Computed values

- K₂TlPu₃O₁₂ (potassium thallium plutonium oxide) (R3̄m, #166): r²SCAN effective density of states for holes at room temperature 9.3e+19 cm^-3, E(VB) − E(VB−1) in the spin channel of the valence-band maximum 0.08 eV, energy separation between the spin-up and spin-down valence-band maxima 0.05 eV
- LaNi₄B (lanthanum nickel boride) (P6/mmm, #191), (101̄1) facet, outermost layer Ni, subsurface Ni and 2 Ni: r²SCAN work function φ 4.42 eV
- Zn₂NH (R3̄m, #166): PET-OMAD-S (machine-learned potential) (remark: without LO-TO splitting) maximum zone-center phonon frequency (no LO-TO splitting) 975 1/cm
- CdCu₂GeTe₃S (Cm, #8): r²SCAN+rVV10 bulk modulus B0 59 GPa
- Ca₃Pd₂As₄ (calcium palladium arsenide) (C2/m, #12): r²SCAN E_f -1.01 eV/atom
- C₅H₁₂CuIN₂S (P1̄, #2): r²SCAN+rVV10 shifted to the HSE06 gap n(589 nm) at 4° from the b axis 1.75, n(589 nm) at 19° from c 1.76, refractive index at 589 nm for light polarized at 22° to a 2.03
- La₆TiNbBi₁₀ intermetallic (P3̄1m, #162): r²SCAN lattice constant a 9.837 angstrom, cell parameter along the c axis 6.453 angstrom, crystal density 9.408 g/cm³, mean NN distance 3.132 angstrom
- C2H4N8O2Rb2 (P21/c): r²SCAN+rVV10 Vzz at the O nucleus -13.1 ×10²¹ V/m², electric field gradient asymmetry η at the oxygen nucleus 0.78, O quadrupolar coupling constant CQ (absolute value) 8.13 MHz, highest-frequency O NQR line 2.23 MHz
- Na₄MgNp₃N₈ (sodium magnesium neptunium nitride) (R3̄m, #166): r²SCAN Np spin moment magnitude (with SOC) 1.00 μB, total spin moment (SOC included) 0.92 μB per formula unit
- Ba₃CrNb₂O₉ (barium chromium niobium oxide) (P3̄m1, #164): r²SCAN+U average phonon wavenumber 309 1/cm, Debye temp. (from avg. phonon frequency) 593 K, largest gap in the phonon spectrum 49 1/cm, zero-point vibrational energy 57.4 meV per atom, specific heat cv at 298 K 0.384 J/(g K)
- Na₃Tl₃CdCl₈ (sodium thallium cadmium chloride) (R3̄m, #166): r²SCAN+rVV10 average QTAIM atomic volume of Na 9.2 Å^3, average QTAIM atomic volume of Tl 31.2 Å^3, average QTAIM atomic volume of Cd 16.0 Å^3, average QTAIM atomic volume of Cl 32.5 Å^3
- AlTi₂C MAX phase: LAK elastic modulus C33 300 GPa, elastic modulus C44 123 GPa, elastic modulus C66 132 GPa
- Cs₂HgSn₃Se₈ (cesium mercury tin selenide) (P2₁2₁2₁, #19): r²SCAN+rVV10 mean atomic volume 33.4 Å^3/atom; vs experiment: volume 33.20 Å³/atom (293 K, diffraction)
- Sr-Si-O-N glass (cation ratio Sr:Si = 51:49, N/(N+O) = 0.24): a learned potential density (d) 3.731 g/cm³, atomic number density ρ0 66.193 atoms/nm³, average cation CN 5.464
- Ca₄O₅H₂ (P3̄m1, #164): HSE06 calculated minimum vertical gap between the valence and conduction bands 5.97 eV, calculated band-gap energy (incl. SOC) 5.78 eV
- Cu2AlBSe4 (I-4), (101) surface, ending in Cu over Se and, on the other side, ending in Se over B, Se and Al: r²SCAN average surface energy 0.37 J/m², unoccupied surface-state position below the conduction band edge 0.26 eV, average isotropic surface stress (positive = tensile) 0.2 N/m